Calculated properties

r2SCAN+rVV10 gives panichiite ((NH<sub>4</sub>)<sub>2</sub>SnCl<sub>6</sub>) an atomic volume of 14.4 A^3/atom. In the lab, it shows a volume of 14.99 Å³/atom (diffraction).
HSE06 gives MgCd2ZnTe4 (space group R3m) an atomic volume of 33.3 A^3/atom.
r2SCAN predicts that MgZnO<sub>2</sub> (space group Pmmn) (under biaxial strain of +0.75% in the (100) plane) has an atomic volume of 9.6 A^3/atom.
PBEsol predicts that BaMgOPo (space group P63mc) has an atomic volume of 27.7 A^3/atom.
r2SCAN predicts that GePO₃N (space group P1) has an atomic volume of 14.1 A^3/atom.
r2SCAN predicts that MnFeSn<sub>4</sub> (space group I4/mcm) has an atomic volume of 20.6 A^3/atom.
PBEsol gives MoRu<sub>2</sub>Ni (space group P4/mmm) an atomic volume of 13.0 A^3/atom.
r2SCAN gives Co<sub>2</sub>NiCu (space group R-3m) an atomic volume of 10.9 A^3/atom.
HSE12s predicts that Ir<sub>3</sub>SnPb<sub>2</sub> (space group R32) has an atomic volume of 20.0 A^3/atom.
r2SCAN gives MgPd2Ga (space group Fm-3m) an atomic volume of 14.9 A^3/atom.
r2SCAN predicts that Cr<sub>3</sub>Mn<sub>8</sub>Si<sub>8</sub> (space group Pnma) has an atomic volume of 12.3 A^3/atom.
PBEsol predicts that CsFe<sub>2</sub>Bi<sub>2</sub> (space group I4/mmm) has an atomic volume of 25.2 A^3/atom.
r2SCAN gives Pb<sub>6</sub>B<sub>10</sub>O<sub>21</sub> (space group P-1) an atomic volume of 12.4 A^3/atom. Measurements on it find a volume of 12.25 Å³/atom (diffraction).
PBEsol predicts that Mg<sub>3</sub>Zn<sub>2</sub>O<sub>5</sub> (space group Immm) has an atomic volume of 9.5 A^3/atom.
PBEsol predicts that Zr3Pt10Au2 (space group P3m1) has an atomic volume of 16.1 A^3/atom.
PBEsol predicts that HfV<sub>2</sub>C<sub>2</sub> (space group R-3m) has an atomic volume of 11.4 A^3/atom.
PET-MAD-S 1.6 (machine-learned potential) gives GaMgBi<sub>2</sub> (space group P4/mmm) an atomic volume of 26.1 A^3/atom.
WC predicts that BaHSBr (space group P63mc) has an atomic volume of 28.4 A^3/atom.
r2SCAN predicts that BaCdPuO<sub>5</sub> (space group C2/c) has an atomic volume of 17.6 A^3/atom.
r2SCAN gives La<sub>3</sub>Ge<sub>6</sub>N<sub>11</sub> (space group P4bm) an atomic volume of 14.2 A^3/atom.
r2SCAN predicts that RbK₄AuP₂ (space group R3̄m) has an atomic volume of 30.6 A^3/atom.
r2SCAN gives RbMgSb (space group P4/nmm) an atomic volume of 34.2 A^3/atom.
r2SCAN+rVV10 predicts that Rb<sub>2</sub>NbSe<sub>3</sub> (space group P-1) has an atomic volume of 34.8 A^3/atom.
HSE06 predicts that CuAl2-type FeGe<sub>2</sub> (6 GPa) (remark: doubtful) has an atomic volume of 14.2 A^3/atom.
r2SCAN predicts that CdCN<sub>2</sub> (space group R-3m) (under biaxial strain of -1.5% in the (11-20) plane) has an atomic volume of 13.2 A^3/atom. Experiment gives unstrained CdCN2 (R-3m) a volume of 13.10 Å³/atom (diffraction).
HSE06 predicts that hcp Au (space group P6<sub>3</sub>/mmc) has an atomic volume of 17.7 A^3/atom. When Au (P63/mmc) is measured, the volume is 17.77 Å³/atom (diffraction).
r2SCAN predicts that La<sub>2</sub>Pd<sub>4</sub>Ge<sub>3</sub>P (space group P-4m2) has an atomic volume of 19.2 A^3/atom.
PBEsol gives CdSbP (space group P1) an atomic volume of 25.7 A^3/atom.
r2SCAN+rVV10 gives C<sub>11</sub>H<sub>10</sub>ClN<sub>3</sub>O (space group P-1) an atomic volume of 9.8 A^3/atom.
PET-OMat-S (machine-learned potential) predicts that Hf3Al2B4 (space group R32) has an atomic volume of 12.5 A^3/atom.
PBEsol predicts that ilmenite MgTiO<sub>3</sub> (R-3-type order, 25% pairs of dissimilar atoms) has an atomic volume of 10.2 A^3/atom. As measured, MgTiO3 (R-3) has a volume of 10.25 Å³/atom (diffraction).
r2SCAN predicts that Ba3WO5I2 (space group Cmcm) has an atomic volume of 24.4 A^3/atom.